DFT results

r2SCAN gives a neutral C vacancy (next to 6 Hf) in C3 Hf2 O1 Zr2 (space group R-3m) (32-atom cell) a mean density of states in a window of roughly ±0.4 eV centred on E$_F$ of 0.261 states/eV per atom.
r2SCAN with HSE06 band edges predicts that interstitial Ga in ZnGa2Se4 (space group P-42m) (in the growth that favours it most) (remark: further charges may be stable) has a formation energy at the VBM for charge state +1 of 1.06 eV.
r2SCAN predicts that Au3 Pd2 Ti1 (space group P2$_1$/m) has an Im ε$_{inter}$ at ħω = 3 eV of 21 and an Im ε$_{inter}$ at ħω = 5 eV of 6.2.
r2SCAN gives Nb3 Pd2 Rh3 (space group Immm) a Nb 4d PDOS at E$_F$ (states/eV/Nb atom) of 0.88, a Rh 4d PDOS at E$_F$ (states/eV/Rh atom) of 0.58 and a Pd 4d PDOS at E$_F$ (states/eV/Pd atom) of 0.27.
PET-OMat-S (machine-learned potential) predicts that Cu2 La1 Pt1 (space group R3m) has an atomic volume of 19.7 Å³/atom.
r2SCAN+rVV10 predicts that C8H2O3Cl2 (space group C2/c) has a principal component of the electric field gradient at the hydrogen site of 2.74 ×10²¹ V/m², an asymmetry parameter η of the H EFG tensor of 0.06, an abs(C$_Q$) for H of 0.189 MHz, a position of the highest-frequency peak in the hydrogen NQR spectrum of 0.145 MHz, a principal component of the electric field gradient at the chlorine site of 36.9 ×10²¹ V/m² and an asymmetry parameter η of the Cl EFG tensor of 0.25.
HSE06 gives In vacancy in AgZnInTe3 (space group Cm) (remark: further charges may be stable) a charge-state transition level (2−/−) referenced to the VBM of 0.38 eV and a charge-state transition level (2−/−) under the CBM of 0.64 eV.
HSE06 gives Pt substituting for Au at the Au(001)/GaAs(001) interface (1.56×10¹⁴ per cm²) (remark: an idealized interface; the same calculation in r2SCAN failed its lab check on Si and Ge) a substitutional impurity energy in the first atomic plane of gold, referenced to the principal interfacial site of 0.00 eV and a substitutional impurity energy in the bulk of the gold, referenced to the principal interfacial site of 0.41 eV.
r2SCAN gives Al2 Mg1 S3 Se1 (space group Cm) (remark: doubtful) a hole effective mass (harmonic mean over directions) of 0.931 m0.
r2SCAN with HSE06 band edges gives a Sr-on-Ga antisite in Ga4 O9 Sr3 (space group P-1) (site 2i at 0.25 0.75 0.44, in the growth that favours it most) a ΔH$_f$ (E$_F$ = E$_{VBM}$ + E$_g$/2) of 2.06 eV.
PBEsol gives Fe2 O6 Sr1 (space group P-31m) (on the lattice of SrRu2O6) a lowest q = 0 optical phonon frequency ν$_{opt}$ (minus sign if imaginary) of -154.8 cm^-1.
r2SCAN predicts that Mg1 Ni3 Ti2 (space group P4/mmm) has a shear modulus of 51.8 GPa, a Young modulus of 136 GPa, a Poisson ratio (ν) of 0.31, a mass per unit volume of 5.92 g cm⁻³, a bulk modulus B of 120 GPa and an A^U of 0.32.
r2SCAN gives Ba2 F2 Fe2 O1 Se2 (space group I4/mmm) (at 300 K) a median mean free path of heat carriers of 11 nm, a median v$_g$ (heat carriers) of 2.0 km s⁻¹ and a median lifetime of the phonons responsible for heat conduction of 6.0 ps.
PBEsol gives C3 Fe17 Y2 (space group R-3m) a Drude plasma energy ħω_p in the majority-spin channel of 1.9 eV, a majority-spin electronic density of states N_↑(E$_F$) of 0.40 per eV per atom, a majority-spin electron–phonon coupling constant λ of 0.31, an electron–phonon transport coupling constant λ$_{tr}$ for majority-spin carriers of 0.32, a minority-spin plasma energy of 1.1 eV and a minority-spin density of states at the Fermi level of 0.67 per eV per atom.
r2SCAN+rVV10 gives amorphous Al$_{0.39}$Si$_{0.31}$Hf$_{0.21}$Zr$_{0.09}$O$_{0.722}$N$_{0.722}$ (remark: a learned potential made the glass) a 300 K min. thermal conductivity (Cahill-Pohl) of 1.2 W m⁻¹ K⁻¹, a high-temperature limit of the Cahill-Pohl minimum thermal conductivity of 1.5 W m⁻¹ K⁻¹, a longitudinal acoustic velocity of 6.72 km s⁻¹ and a transverse sound velocity of 3.67 km s⁻¹.
r2SCAN predicts that Ca3AuSn2 (space group P4/mmm) has a spectral width of the hyperbolic regime of 0.00 eV and an average imaginary part of the interband relative permittivity (800–2500 nm) of 24.
r2SCAN predicts that Ca7In3O2 (space group Cmmm) has a net magnetization of 0.02 Bohr magnetons per atom.
r2SCAN+D3(BJ) gives a sheet of Cl1 H1 Li2 O1 (space group P4mm) (2 layers) a cleavage energy E$_{cl}$ of 1.37 J m⁻².
As measured, Ge1 O2 (amorphous) has an optical gap of 5.63 eV. As measured, Ge1 O2 (rutile, P42/mnm) has a band gap of 4.68 eV (10 K, optical absorption). HSE06 predicts that Ge1 O2 (space group I4/m) has a calculated lowest direct bandgap of 4.97 eV and a calculated SOC-corrected band gap of 4.98 eV.
r2SCAN predicts that Ga4 Ni3 Y2 Zn1 (space group P-4m2) has a gallium 4s occupation number per atom of 1.2, a mean energy of the filled gallium 4s states measured from the Fermi level of -6.75 eV, a gallium 4p occupation number per atom of 2.5 and a mean energy of the filled gallium 4p states measured from the Fermi level of -2.86 eV.
r2SCAN gives Rh1 Zn3 (space group Pm-3m) an Im ε$_{inter}$ at ħω = 3 eV of 8.3 and an Im ε$_{inter}$ at ħω = 5 eV of 7.6.
r2SCAN gives SrF3 (space group Cmcm) a second-order elastic constant C$_{11}$ of 113 GPa, a second-order elastic constant C$_{12}$ of 81.4 GPa, a second-order elastic constant C$_{13}$ of 23.9 GPa, a second-order elastic constant C$_{22}$ of 106 GPa, a second-order elastic constant C$_{23}$ of 42.4 GPa and a second-order elastic constant C$_{33}$ of 87.8 GPa.
r2SCAN+rVV10 predicts that Cd1 Mg4 Se5 (space group P3m1) has an electron density-of-states effective mass of 0.29 m0, an effective density of states for electrons at T = 300 K of 3.9e+18 per cm³, an energy separation between the two lowest conduction bands of 0.52 eV, an effective mass of holes of 1.1 m0, a valence band DOS mass of 1.5 m0 and an effective density of states in the valence band at 300 K of 4.6e+19 per cm³.
PBEsol gives ScRu2As2 (space group I4/mmm) (on the lattice of ScRu2P2) a calculated band gap of 0.00 eV.
r2SCAN gives Pr$_2$(HPO$_3$)$_3$·H$_2$O (space group P2$_1$/c) a bulk modulus divided by modulus of rigidity of 1.98, a speed of longitudinal sound waves of 4.93 km s⁻¹, a transverse sound velocity of 2.71 km s⁻¹, a Debye-averaged speed of sound of 3.02 km s⁻¹, a Debye temperature (Θ$_D$) of 392 K and a minimum phonon thermal conductivity of 1.1 W m⁻¹ K⁻¹.
r2SCAN+rVV10 gives Cs2CaIBr3 (space group Immm) a formation enthalpy of -2.06 eV per atom.
r2SCAN+U gives brannerite-type MnV$_2$O$_6$ (space group C2/m) (at 300 K) a phonon frequency below which 50% of the heat is carried of 109 cm^-1 and a phonon frequency below which 90% of the heat is carried of 542 cm^-1.
r2SCAN gives SrAg2AlS4 (space group I222) an Im ε$_{inter}$ at ħω = 0.5 eV of 13, an Im ε$_{inter}$ at ħω = 0.75 eV of 9.2, an Im ε$_{inter}$ at ħω = 1 eV of 4.7, an Im ε$_{inter}$ at ħω = 1.25 eV of 2.4, an Im ε$_{inter}$ at ħω = 1.5 eV of 2.1 and an Im ε$_{inter}$ at ħω = 2 eV of 2.0.
r2SCAN gives Cu6 Ta1 Zr2 (space group P6/mmm) a real dielectric function ε$_1$(633 nm) of -1.2 and an absorptive part ε$_2$ of the complex permittivity for 633 nm light of 40.
HSE06 gives As2 Cd1 (space group Pna2$_1$) a calculated lowest direct bandgap of 1.65 eV.
r2SCAN+rVV10 predicts that C8H6Br2CdN4 (space group Cmcm) has a formation enthalpy of -0.02 eV per atom.
r2SCAN gives Ir1 Mo1 Si1 (space group Pnma) a Mo-projected spin moment magnitude from a calculation with spin-orbit coupling of 0.60 Bohr magnetons.